Calculated properties

Ba8Bi4O17 (Cm)
functional: DFT (r2SCAN)
calculated band gap: 1.31 eV

TiVAg (I4/mmm)
functional: DFT (r2SCAN)
field gradient Vzz (Ti): 0.27 ×10²¹ V/m²
field gradient's asymmetry (Ti): 0.00
quadrupole coupling size (Ti): 1.60 MHz
highest NQR line (Ti): 0.342 MHz
field gradient Vzz (V): 3.91 ×10²¹ V/m²
field gradient's asymmetry (V): 0.00

C16H12Br2F2S2 (P-1)
functional: r2SCAN+rVV10
energy above hull: 193 meV/atom
cohesive energy: 4.89 eV/atom
density: 2.06 g/cm³

γ-phosphorus(V) nitride (Imm2), holes
functional: HSE06 with spin–orbit coupling
Seebeck coefficient at 600 K (doping 1e+18 per cm³): 725 μV/K
Seebeck coefficient at 600 K (doping 1e+19 per cm³): 526 μV/K
Seebeck coefficient at 600 K (doping 1e+20 per cm³): 329 μV/K
Seebeck coefficient at 600 K (doping 1e+21 per cm³): 140 μV/K

Mg3GaO (Pm-3m), (310) surface
functional: DFT-PBEsol
work function: 3.43 eV

Ni20Sn3B6 (Fm-3m)
functional: DFT (r2SCAN)
volume: 10.2 Å³/atom
measured: volume 10.26 Å³/atom (diffraction)

wurtzite-derived Zn3MoN4
functional: evGW0 from r2SCAN
least direct gap by evGW0: 3.78 eV

Ti7MnAl24 (P4/mmm)
functional: DFT (r2SCAN)
density: 3.48 g/cm³
energy above competing phases: 5 meV/atom
cohesive energy: 4.23 eV/atom
states at Fermi level: 0.37 per eV per atom

rutile RuO2(100)/cubic PbS(100)
functional: r2SCAN+rVV10
remark: this method failed a lab check: work of separation
work of separation: 0.51 J/m²

BaAgInF6 (P312)
functional: DFT (r2SCAN)
electron mass (in the ab plane): 0.57 m_e
electron mass (along c): 0.66 m_e

HfTiSiSe2 (P4/nmm)
functional: DFT (r2SCAN)
remark: the magnetic order is undecided
net magnetic moment: 0.00 μB/atom

Sn2Se3S (P-1)
functional: hybrid DFT (HSE06)
calculated band gap: 1.11 eV

orthorhombic SrBi2Ta2O9(100)/tetragonal BaSrTi2O6(110) [perovskite (100)] heterojunction
functional: r2SCAN+rVV10 with HSE06 band edges
valence offset (film less substrate): -0.07 eV
conduction offset (film less substrate): 0.36 eV

C8H12N2S4 (P21/c)
functional: r2SCAN+rVV10 shifted to the HSE06 gap
refractive index at long wavelengths: 1.84
electronic permittivity: 3.39
refractive index at 589 nm: 1.88
birefringence at long wavelengths: 0.156
birefringence at 589 nm: 0.172
Abbe number: 30

Sr7Ga4TiTa4O24 (P1)
functional: DFT (r2SCAN)
net magnetic moment: 0.00 μB/atom

K10SrSi12 (I-43m)
functional: DFT (r2SCAN)
electron density of states mass: 5.5 m_e
effective density of conduction states at 300 K: 3.2e+20 per cm³
distance to the next conduction band: 0.00 eV
hole mass: 7.4 m_e
hole density of states mass: 12 m_e
effective density of valence states at 300 K: 1.1e+21 per cm³

La2NiAu2 (C2/m)
functional: DFT (r2SCAN)
volume: 24.2 Å³/atom

Y2Se3 (diyttrium triselenide) (Fddd)
functional: r2SCAN with spin–orbit coupling
undoped conductivity over relaxation time (900 K): 0.00064 ×10¹⁸ per Ω m s

ScMgGaSn (Pmmm)
functional: DFT (r2SCAN)
quadrupole coupling size (Mg): 3.04 MHz
highest NQR line (Mg): 0.909 MHz
field gradient Vzz (Ga): -8.32 ×10²¹ V/m²
field gradient's asymmetry (Ga): 0.65
quadrupole coupling size (Ga): 34.4 MHz
highest NQR line (Ga): 18.4 MHz

TiMo (Cmmm)
functional: DFT (r2SCAN)
width of the hyperbolic range of photon energy: 0.00 eV
chroma C*: 5
lightness L*: 82
redness a*: 0.00
yellowness b*: 5
least plasma energy over polarisations: 6.81 eV

CsCl-type nickel monoaluminide, shear strain of +6.75% between the [001] and [110] directions
functional: MVS
calculated band gap: 0.00 eV
measured: unstrained NiAl (CsCl structure, Pm-3m): band gap 0 eV (metallic, no gap)

CsRbPb2Sb2 (P3m1)
functional: r2SCAN+rVV10
distance to the next valence band: 0.51 eV

Ti5O2 (C2/c), (100) surface
functional: DFT (r2SCAN)
surface energy: 2.08 J/m2

glassy Zr62Nb22P10Si6
functional: DFT (r2SCAN)
remark: a learned potential made the glass
harmonic heat capacity (100 K): 0.197 J/(g K)
harmonic heat capacity (150 K): 0.244 J/(g K)
harmonic heat capacity (200 K): 0.267 J/(g K)
harmonic heat capacity (250 K): 0.279 J/(g K)
harmonic heat capacity (300 K): 0.287 J/(g K)
harmonic heat capacity (400 K): 0.294 J/(g K)

C (carbon) (Fd-3m), Sb_{i} migration, diamond-cubic, q=+1, unpaired electrons: 2
functional: DFT (r2SCAN)
remark: The final single points moved r2SCAN's barrier by +0.16 eV, so it depends on the k-points, or on which electronic state a run finds; If the spin changes on the way, to 0 unpaired electrons, the barrier in r2SCAN could be as low as 5.20 eV; If the spin changes on the way, to 0 unpaired electrons, the barrier in HSE06 could be as low as 5.27 eV
migration barrier (in all three dimensions): 6.29 eV

NbMn3Pd12 (P4/mmm)
functional: DFT (r2SCAN)
mean Bader basin volume (Nb): 12.5 Å³
mean Bader basin volume (Mn): 11.0 Å³
mean Bader basin volume (Pd): 16.2 Å³

ZrTiN (C2/m), (010) surface, 6.3 Å thick layer
functional: DFT-PBEsol
work function: 3.11 eV

TiSbCO5 (C2/m)
functional: r2SCAN+U+rVV10
volume: 13.4 Å³/atom

SrPd2Bi2 (P4/nmm), (101) surface, Sr-terminated, with PdBi beneath
functional: r2SCAN+rVV10
work function: 3.26 eV

Ca2ZrN2 (P-3m1)
functional: r2SCAN with the coupling to phonons
Sommerfeld coefficient γ in r2SCAN, with any correction for spin-orbit coupling: 5.07 mJ/(mol K²)

BTe (R-3m)
functional: hybrid DFT (HSE06)
electronic permittivity: 8.46
refractive index: 2.91
birefringence: 0.837
reflectance below the gap: 0.238
electronic polarisability: 7.06 Å³ per formula unit

Ir5PtAl6 (Cmmm)
functional: DFT (r2SCAN)
mean Bader charge (Ir): -2.31 e
mean Bader charge (Pt): -2.02 e
mean Bader charge (Al): 2.26 e